Calculated properties

According to GGA-PBE, RhTl₂ in I4/mcm, no. 140 has a crystal density of 12.71 g/cm^3, a signed distance to the hull of all other phases (positive above) of 34 meV per atom, a cohesive energy per atom of 3.21 eV/atom and a DOS at E_F of 0.57 per eV per atom.
According to r²SCAN, Ac₂PdPt in Amm2, no. 38 has a magnetization M of 0.00 μ_B/atom.
According to GGA-PBEsol, GaAlSb₂ in R3m, no. 160 has a compression modulus of 53 GPa.
According to r²SCAN, rubidium hexafluoroantimonate in R-3, no. 148 has a magnetization M of 0.00 μ_B/atom.
At the HSE level, BaBr₂Cl₄ in I422, no. 97 shows a calculated energy band gap of 3.19 eV.
According to r²SCAN+rVV10, Tl2Cu3O4 in Cmmm has a site magnetic moment (max.) of 0.52 μ_B, a μ_0M_s of 0.00 T, a magnitude of the spin polarization at the Fermi level of 0.0 % and an energy by which FM order is favored over the best competing order of -51.2 meV per magnetic atom.
At the GGA-PBEsol level, TaRh in P4/mmm, no. 123 shows a crystal density of 15.33 g/cm^3 and a DOS at E_F of 0.72 per eV per atom.
At the r²SCAN level, LiCa₂Ir₃ in P6₃/mmc, no. 194 shows a compression modulus of 118 GPa.
At the r²SCAN level, BiAlO3 in P4mm (remark: without LO-TO splitting) shows a highest phonon wavenumber at q = 0 (without LO–TO splitting) of 683 cm⁻¹.
At the r²SCAN+rVV10 level, LaCrTeO₆ in P-31c, no. 163 shows a crystal density of 5.76 g/cm^3, a signed distance to the hull of all other phases (positive above) of -24 meV per atom and a cohesive energy per atom of 5.46 eV/atom.
At the r²SCAN+rVV10 level, Ca2NI in R-3m shows a m_h* along the heaviest direction of 4.314 mₑ, a separation ΔE between the top valence band and the next lower band at the hole band edge of 0.00 eV and a limited conduction-band density-of-states mass of 1.40 mₑ.
At the HSE level, CdGa₂SiAs₄ in I-42m, no. 121 shows a formation energy of -0.31 eV/atom.
At the r²SCAN level, ScMgGa in Cmcm, no. 63 shows a magnetization M of 0.08 μ_B/atom.
At the HSE level, MgThO₃ in Pnma, no. 62 shows a calculated smallest valence-to-conduction band separation at the same k-point of 6.60 eV.
According to r²SCAN, Sc4Ge3 in I-43d has a crystal density of 4.69 g/cm^3, a signed distance to the hull of all other phases (positive above) of -3 meV per atom, a cohesive energy per atom of 4.89 eV/atom and a DOS at E_F of 0.11 per eV per atom.
At the PET-OMat-S (machine-learned potential) level, zinc-blende ZnS in F-43m, no. 216 shows an average volume per atom of 20.2 Å³ per atom. Experimentally, it has a volume of 19.09 Å³/atom (diffraction).
According to r²SCAN+rVV10, CaNi₂As₂ in I4/mmm, no. 139 has a crystal density of 6.33 g/cm^3, a signed distance to the hull of all other phases (positive above) of -24 meV per atom, a cohesive energy per atom of 4.37 eV/atom and a DOS at E_F of 0.45 per eV per atom.
According to r²SCAN+U, CsRbCr2F6 in P4/m has a magnetization M of 0.00 μ_B/atom.
At the r²SCAN+U level, lanthanum chromate(V) in I4₁/amd, no. 141 shows an average volume per atom of 15.0 Å³ per atom.
At the r²SCAN+rVV10 level, RaTe₃ in P-42₁m, no. 113 shows an average volume per atom of 36.8 Å³ per atom.
According to DD-RSH-CAM with spin-orbit coupling, HfSeS in R3m, no. 160 has a calculated energy band gap of 1.02 eV.
At the phonons alone in r²SCAN, at 300 K level, InPb in P4/nmm shows an electron mean free path λ at room temperature (r2SCAN) of 3.9 nm.
According to r²SCAN+U+rVV10, RbCrO₂ in R-3m, no. 166 (remark: the magnetic order is undecided) has a site magnetic moment (max.) of 2.52 μ_B, a μ_0M_s of 0.68 T and an energy by which FM order is favored over the best competing order of 0.0 meV per magnetic atom.
At the GGA-PBEsol level, Hf₂VN₃ in P-3m1, no. 164 (remark: doubtful) shows a wavenumber of the lowest-lying optical phonon at the Brillouin zone centre (negative if imaginary) of 110.5 cm⁻¹.
At the r²SCAN+rVV10 level, AgSb₂Se₃Cl in P2₁/m, no. 11 (remark: without LO-TO splitting) shows a highest phonon wavenumber at q = 0 (without LO–TO splitting) of 233 cm⁻¹.
According to MS2, Sn₂S₃Se in P3m1, no. 156 has a calculated energy band gap of 0.93 eV.
At the r²SCAN level, Mn3Ni4Al in Im-3m shows a site magnetic moment (max.) of 3.76 μ_B, a μ_0M_s of 1.76 T, a magnitude of the spin polarization at the Fermi level of 47 % and an energy by which FM order is favored over the best competing order of 63.9 meV per magnetic atom.
At the r²SCAN+D4 level, BiSeBr in Pnma shows an average volume per atom of 30.3 Å³ per atom.
According to HSE, K₂TlBiCl₆ in Fm-3m, no. 225 has a calculated energy band gap of 2.44 eV.
According to GGA-PBE, LiF in Fm-3m (+0.5% biaxial strain in the (111) plane) has an E(ε) − E(0) of 0.234 meV per atom and an avg. in-plane stress (+ = tension) of 0.867 GPa.
According to r²SCAN+rVV10, CsInBr₄ in Pnma, no. 62 has a crystal density of 3.99 g/cm^3, a signed distance to the hull of all other phases (positive above) of 41 meV per atom and a cohesive energy per atom of 2.94 eV/atom.
According to r²SCAN, Os₅Ir₄C in P-6m2, no. 187 has an average volume per atom of 13.3 Å³ per atom.